Computed values

Task: estimate the PET-MAD-S 1.6+D3(BJ) (machine-learned potential) result for a 2D form of MoS₃SeW (Cm, #8) (2 monolayers).
Answer: cleaving energy 0.53 J/m^2

Task: estimate the r²SCAN result for the sodium nickel phosphide NaNiP₃ (Cmmm, #65) (without spin polarization).
Answer: crystal density 3.66 g/cc, cohesion energy 3.45 eV/atom and D(EF) 0.37 per eV per atom

Task: estimate the GGA-PBEsol result for PbSnSe2 (R-3m) (+1.2% uniaxial strain along [11-20]).
Answer: elastic strain energy 0.740 meV atom⁻¹ and σ (uniaxial, tension positive) 0.714 GPa

Task: estimate the r²SCAN+U result for the rubidium cobalt oxide Rb₃Co₄O₈ (P4̄, #81).
Answer: site magnetic moment (max.) 2.88 μ_B, magnetisation μ0M 0.04 T and energy of the lowest non-ferromagnetic order relative to the ferromagnetic state -363 meV per magnetic atom

Q: What does r²SCAN give for the calcium gallium germanide CaGa₂Ge₂ (P3̄m1, #164)?
A: The crystal density is 4.98 g/cc, the cohesion energy is 3.48 eV/atom and the D(EF) is 0.14 per eV per atom.

Task: estimate the GGA-PBE result for O3-CrNaO₂.
Answer: site magnetic moment (max.) 2.34 μ_B, magnetisation μ0M 0.00 T and energy of the lowest non-ferromagnetic order relative to the ferromagnetic state -57 meV per magnetic atom

Q: What does r²SCAN give for SrAg2Br4 (I4/mmm)?
A: The theoretical direct gap Eg^dir is 2.84 eV.

When unstrained IrO2 (P42/mnm) is measured, the volume is 10.68 Å³/atom (diffraction).
Q: What does SCAN give for rutile-type IrO₂ (uniaxially strained by +2% along [001])?
A: The mean atomic volume is 10.7 A^3/atom.

Experiment gives Cs2ZnCl4 (Pnma) a formation enthalpy of -1340.5 kJ/mol (298.2 K, solution calorimetry).
Q: What does r²SCAN+rVV10 give for the cesium zinc chloride Cs₂ZnCl₄ (Pnma, #62)?
A: The E_form is -2.04 eV/atom.

Task: estimate the GGA-PBEsol result for β-Pt₂Si (remark: without LO-TO splitting).
Answer: highest optical phonon frequency at Γ 389 cm^-1

Q: What does GGA-PBEsol give for intermetallic Ca₂Pt₂Al (C2/c, #15)?
A: The mean atomic volume is 20.9 A^3/atom.

Q: What does GGA-PBEsol give for a (112̄0)-oriented ordered MgTe₀.₂₅Se₀.₇₅ surface (R3m, #160) (6.5 Å thick) (remark: doubtful: it includes the strain energy of another functional's geometry)?
A: The surface energy γ is 0.52 J/m^2.

Q: What does optB88-vdW give for the point defect Ge_Sb (next to 1 Al and 3 Ga) in indium gallium aluminum antimonide InGa₂Al₂Sb₅ (R3m, #160) (sublattice concentration 1/20) (remark: doubtful: it includes the strain energy of another functional's geometry)?
A: The substitution energy is 0.60 eV.

Task: estimate the phonons at Γ and the response to a field (r²SCAN+rVV10) result for rock-salt AgCl (Fm3̄m, #225) (temperature: 300, carriers: holes, doping: 19).
Answer: εs (AMSET input) 10.0 and effective polar optical phonon energy ħω_po 23 meV

Task: estimate the an estimate of Eu²⁺'s light (r²SCAN+U ΔSCF and a learned potential's force constants, scaled to measurement) result for Sr3PO4N (Cc).
Answer: estimated Eu²⁺ 5d–4f emission energy 2.04 eV

Q: What does r²SCAN give for Co₂O₅P (P4₁22, #91)?
A: The crystal density is 4.42 g/cc, the energy above the lowest-energy combination of other phases is 16 meV atom⁻¹ and the cohesion energy is 5.15 eV/atom.

Task: estimate the r²SCAN result for fluorite-type Ga₂Pt.
Answer: average DOS within approximately ±0.2 eV of the Fermi level 0.352 states/eV per atom, mean carrier speed at the Fermi energy 11.40 10⁵ m/s, orientationally averaged unscreened plasma frequency 8.457 eV and ρ × λ (directional average) 8.156 10⁻¹⁶ Ω m²

In experiments on AgSc (Pm-3m), the volume is 19.86 Å³/atom (diffraction).
Q: What does LDA give for B2 AgSc (Pm3̄m, #221)?
A: The mean atomic volume is 18.6 A^3/atom.

Task: estimate the HSE result for CNCl (Pmmn).
Answer: theoretical direct gap Eg^dir 7.20 eV

Task: estimate the GGA-PBEsol result for the yttrium carbide Y₂C (R3̄m, #166).
Answer: site magnetic moment (max.) 0.04 μ_B, magnetisation μ0M 0.07 T and magnitude of the spin polarization at the Fermi level 1 %

Q: What does r²SCAN give for F₆NaP (R3̄, #148)?
A: The shear modulus of elasticity is 10.9 GPa and the Young's modulus is 25 GPa.

Task: estimate the r²SCAN result for the molybdenum rhenium carbide MoReC (P6₃mc, #186).
Answer: crystal density 13.68 g/cc, energy above the lowest-energy combination of other phases 119 meV atom⁻¹, cohesion energy 6.92 eV/atom and D(EF) 0.73 per eV per atom

As measured, Ca3Ga2P4 (monoclinic, C2/c) has a density of 3.174 g/cm³ (single crystal, 200 K, X-ray density).
Task: estimate the r²SCAN result for the calcium gallium phosphide Ca₃Ga₂P₄ (Pnnm, #58).
Answer: crystal density 3.21 g/cc, energy above the lowest-energy combination of other phases -7 meV atom⁻¹ and cohesion energy 3.88 eV/atom

Task: estimate the r²SCAN result for the lanthanum rhodium iridium silicide La₂Rh₃IrSi₄ (Ibam, #72).
Answer: E_form -1.13 eV/atom